formula & space group & case & theory & result & experiment \\
\hline
IrRu & P-3m1 & - & PET-OMAD-S (machine-learned potential) & entropy (298.15 K) 61.06 J/(mol K) & - \\
ZnCdO$_2$ & P3m1 & - & PET-OMAD-S (machine-learned potential) & entropy (298.15 K) 107.12 J/(mol K) & - \\
TlSe-type TlInTe2 & I4/mcm & - & DFT (PBEsol) & entropy (298.15 K) 215.44 J/(mol K) & - \\
PdK$_2$C$_2$ & P-3m1 & - & DFT (PBEsol) & entropy (298.15 K) 165.15 J/(mol K) & - \\
MgPb$_2$S$_2$Se & P-3m1 & - & PET-OMAD-S (machine-learned potential) & entropy (298.15 K) 247.92 J/(mol K) & - \\
stishovite (silica) (SiO2) & P4$_2$/mnm & - & DFT-LDA & entropy (298.15 K) 24.387 J/(mol K) & standard entropy 6.13 cal/(mol K) (stishovite, 298 K) \\
D022 Ni$_3$Nb & - & - & DFT (PBEsol) & entropy (298.15 K) 114.76 J/(mol K) & - \\
wurtzite indium antimonide (InSb) & - & initial space group Cmc21 & DFT (PBEsol) & entropy (298.15 K) 89.46 J/(mol K) & InSb (zincblende, F-43m): standard entropy 86.2 J/(mol K) (298 K) \\
hexagonal lithium iodide (LiI) & - & - & DFT (PBEsol) & entropy (298.15 K) 82.70 J/(mol K) & LiI (Fm-3m): standard entropy 86.8 J/(mol K) (298.15 K, evaluated compilation) \\
AlGaSb$_2$ & R3m & - & DFT (PBEsol) & entropy (298.15 K) 143.00 J/(mol K) & - \\
AlInPSb & P3m1 & - & DFT (PBEsol) & entropy (298.15 K) 132.56 J/(mol K) & - \\
alpha-copper gallium oxide (CuGaO2) & - & at p = 15 GPa & PET-OMAD-S (machine-learned potential) & entropy (298.15 K) 79.44 J/(mol K) & CuGaO2 (R-3m) at ambient pressure: standard entropy 83.3 J/(mol K) (298 K) \\
LaRbS2 & R-3m & - & DFT (PBEsol) & entropy (298.15 K) 151.00 J/(mol K) & - \\
wurtzite AlN & P63mc & at 10 GPa & DFT (PBEsol) & entropy (298.15 K) 19.944 J/(mol K) & AlN (P63mc) at ambient pressure: standard entropy 20.2 J/(mol K) (298.15 K, evaluated compilation) \\
BaMg2P2 & P-3m1 & - & DFT (PBEsol) & entropy (298.15 K) 145.65 J/(mol K) & - \\
AlIn$_2$N$_3$ & P-3m1 & - & PET-OMAD-S (machine-learned potential) & entropy (298.15 K) 120.12 J/(mol K) & - \\
GaSrGeH & P3m1 & - & DFT (PBEsol) & entropy (298.15 K) 114.32 J/(mol K) & - \\
matlockite (PbFCl) & P4/nmm & - & DFT (PBEsol) & entropy (298.15 K) 117.51 J/(mol K) & standard entropy 121.75 J/(mol K) \\
TaSiAs & P4/nmm & - & DFT (PBEsol) & entropy (298.15 K) 78.87 J/(mol K) & - \\
InBNP & P3m1 & - & PET-OMAD-S (machine-learned potential) & entropy (298.15 K) 70.08 J/(mol K) & - \\
CsYTe2 & R-3m & - & DFT (PBEsol) & entropy (298.15 K) 192.48 J/(mol K); mean clamped-ion dielectric constant 6.907; mean long-wavelength refractive index 2.628 & - \\
beryllium chloride (BeCl2) & P3$_1$21 & - & PET-OMAD-S (machine-learned potential) & entropy (298.15 K) 81.12 J/(mol K) & BeCl2 (phase not stated): standard entropy 82.68 J/(mol K) (298.15 K) \\
AlB2-type hafnium diboride (HfB2) & P6/mmm & at p = 2.5 GPa & PET-OMAD-S (machine-learned potential) & entropy (298.15 K) 45.36 J/(mol K) & HfB2 (P6/mmm) at ambient pressure: standard entropy 10.2 cal/(mol K) (298 K) \\
TaNbC2 & R-3m & - & PET-OMAD-S (machine-learned potential) & entropy (298.15 K) 87.88 J/(mol K) & - \\